{"formula": "rock-salt barium monosulfide", "sg": "Fm-3m", "measured": "volume = 32.58 Å³/atom (diffraction)", "xc": "LDA", "atomic volume [A^3/atom]": 31.2}
{"formula": "CoCuF6", "sg": "C2/c", "xc": "r²SCAN+U", "total magnetic moment per atom [μ_B/atom]": 0.25}
{"formula": "TlAl3Te5", "sg": "Cmc21", "xc": "r²SCAN+rVV10", "density ρ [g cm⁻³]": 4.90, "signed distance to the hull of all other phases (positive above) [meV atom⁻¹]": 38, "cohesion energy [eV atom⁻¹]": 3.40}
{"formula": "SnSSe", "sg": "P2/m", "case": "+2% uniaxial strain along [001]", "xc": "PBE+D3(BJ)", "remark": "doubtful", "total (electronic + ionic) dielectric constant": 19.1}
{"formula": "Ti2W2C3", "sg": "C2/m", "xc": "r2SCAN", "formation energy [eV atom⁻¹]": -0.58}
{"formula": "TiPdSr2O6", "sg": "P-62c", "xc": "r²SCAN, of the electrons alone, at long wavelengths", "index of refraction": 2.493, "birefringence Δn": 0.196}
{"formula": "ZrSb2 (zirconium diantimonide)", "sg": "Pnma", "xc": "r²SCAN+rVV10", "solar absorptance α_s (flat surface) [%]": 47, "plasmonic FOM (−Re ε/Im ε) at 532 nm": 0.00, "reflectance at 532 nm [%]": 52, "daylight transmittance at a film thickness of 10 nm [%]": 17}
{"formula": "ThPb2O4", "sg": "P-3m1", "xc": "HSE06", "formation energy [eV atom⁻¹]": -2.27}
{"formula": "CuSb4AlTe8", "sg": "C2/m", "case": "sheet, 1 layer", "xc": "rev-vdW-DF2", "cleavage energy E_cl [J m⁻²]": 0.39}
{"formula": "CdSnO2", "sg": "P4mm", "xc": "PBE+D3(BJ)", "hole effective mass (harmonic mean over directions) [mₑ]": 0.749}
{"formula": "ordered AlP0.75As0.25", "sg": "P-4m2", "case": "on the lattice of Ga4P3As", "xc": "PBEsol", "lowest optical-branch frequency at the BZ center (negative for an imaginary mode) [cm-1]": 90.42, "mean clamped-ion dielectric constant": 8.580, "long-wavelength refractive index n_∞ averaged over polarisation directions": 2.929}
{"formula": "Pt2BaB2", "sg": "I4/mmm", "xc": "r2SCAN", "atomic volume [A^3/atom]": 17.8}